Simulation summary

Calculations on hexagonal CaHg2 in P6/mmm with r²SCAN, from the Fermi surface yield a ⟨ωp⟩ of 5.06 eV.

Calculations on cubic Rb2GeF6 in Fm-3m with r2SCAN meta-GGA yield an atomic volume of 17.1 Å³/atom. As measured, Rb2GeF6 (P63mc) has a volume of 16.35 Å³/atom (diffraction).